Formula	Space group	Case	expt.	Method	Result
ScBiF6	Fm-3m, no. 225	-	-	PBE	calculated least direct gap 5.36 eV
Cs2SiSe3	C2/m, no. 12	-	-	HSEsol	formation energy -1.13 eV/atom
Be3MgH8	P-4, no. 81	-	-	r²SCAN	density 0.85 g/cm³; energy above competing phases 39 meV/atom; cohesive energy 2.74 eV/atom
ZrCaO3	P3m1, no. 156	-	-	rigid-ion Morse (force field)	lowest optical phonon at the zone centre (negative if imaginary) 174.7 cm⁻¹
RhCaK2Si	P4/nmm, no. 129	compare: mixture	-	PBEsol against the same mixture	energy in PBEsol above the mixture of its competing phases 52 meV per atom
CuRb2Sb	Cmcm, no. 63	-	-	r²SCAN+rVV10	density 4.20 g/cm³; energy above competing phases 37 meV/atom; cohesive energy 2.52 eV/atom
PdZrHf2	P4/mmm, no. 123	-	-	r²SCAN	formation energy -0.34 eV/atom
GaAlP2	P-4m2	+2.4% biaxial strain in the (110) plane	-	PBEsol	bulk modulus 78 GPa
GaPbI5	I-4, no. 82	-	-	r²SCAN+rVV10	volume 41.3 Å³/atom
VBa2NaO5	I4cm, no. 108	-	-	r²SCAN	calculated band gap 1.95 eV
Nb2Ta2TiN5	C2/m, no. 12	-	-	r²SCAN	density of states within about 0.4 eV of the Fermi level 0.345 states/eV per atom
Ni3MgLi4O8	R-3m, no. 166	double counting: following, kelvin: 600	-	PBEsol+DMFT at 600 K, paramagnetic	paramagnet's gap by DMFT 0.0 eV; mass enhancement by DMFT 2.3; electronic heat capacity coefficient γ by DMFT, per formula unit 48.5 mJ/(mol K²); paramagnet's largest lasting local moment along one axis by DMFT 0.6 μB; largest instantaneous local moment along one axis by DMFT 1.28 μB
CaRh6Sb4	P-6m2	-	-	linear response in PBEsol	electron-phonon coupling λ 0.30
cryolite (AlNa3F6)	-	-	-	HSE06, on the structure from r²SCAN	electronic permittivity in HSE06 1.81
TaNaO3	R3c, no. 161	-	-	r²SCAN	hydrostatic piezoelectric coefficient 13.6 pC/N; least principal strain coefficient in a field along the polar axis -5.7 pC/N; largest piezoelectric shear coefficient 46.1 pC/N; largest coupling of a shear thickness vibration 15.8 %
BeZnSi2O6	R-3, no. 148	-	-	r²SCAN+rVV10	static dielectric constant 5.3
NbW8Mo	R3m	-	-	r²SCAN	bulk modulus 300 GPa
CrCd4Te5	I-4, no. 82	-	-	PBE	formation energy -0.31 eV/atom
SnTaS2	P63/mmc	-	density 7.31 g/cm³ (density from cell, neutron powder diffraction)	vdW-DF3-opt2	density 7.25 g/cm³; energy above competing phases -32 meV/atom; states at Fermi level 0.27 per eV per atom
inverse perovskite PbCa3O	-	substitutional Mn impurity at the Pb site, 1/8 substitution	-	HSEsol	largest spin moment on one atom 4.149 μB
AgRuF7	Imma	-	-	r²SCAN+rVV10	calculated least direct gap 0.86 eV
VTaNa2O6	R3, no. 146	-	-	r²SCAN, at 0 K, by one route	spontaneous polarisation 71.6 μC/cm²
InO2H	Pmn21, no. 31	-	-	r²SCAN	largest coupling of a longitudinal thickness vibration 5.5 %; largest longitudinal piezoelectric strain coefficient 4.9 pC/N; largest longitudinal piezoelectric stress coefficient 1.09 C/m²; largest longitudinal piezoelectric voltage coefficient 51.0 mV m/N; hydrostatic piezoelectric coefficient 4.7 pC/N; largest piezoelectric shear coefficient 5.7 pC/N
Ba2GaNbO6	P-3m1	-	-	r²SCANh	formation energy -2.94 eV/atom
CuLuO2	P63/mmc, no. 194	-	-	r²SCANh	calculated least direct gap 3.82 eV; density 7.77 g/cm³
Pt	Fm-3m, no. 225	under biaxial strain of +1.5% in the (001) plane	unstrained Pt (Fm-3m): resistivity 10.5 μΩ cm (polycrystal, 293 K, handbook value), resistivity 10.5 μΩ cm (bulk), electron–phonon coupling constant 0.6 (empirical, from tunnelling, Tc and specific heat)	r²SCAN	resistivity from phonons at 300 K (in the basal plane) 10.82 μΩ cm; resistivity from phonons at 300 K (along c) 11.25 μΩ cm; electron-phonon coupling constant λ 0.746; electrons' mean free path at 300 K 4.837 nm
B2S3	P63/mcm, no. 193	-	-	r²SCAN	calculated least direct gap 1.35 eV
TaTlO3	R3m, no. 160	-	-	r²SCAN	formation energy -2.39 eV/atom
Bi2CaTe2S2	R-3m, no. 166	-	-	rev-vdW-DF2	density 6.28 g/cm³
BiTlS2	R-3m, no. 166	under 6 GPa	BiTlS2 (R-3m) at ambient pressure: band gap 0.4 eV	LAK	calculated smallest direct gap 0.938 eV
ZnPt4MgLi2	I41/amd, no. 141	-	-	r²SCAN	formation energy -0.69 eV/atom
chalcopyrite CuGaTe2	I-42d	-	-	r²SCAN+rVV10	volume 26.9 Å³/atom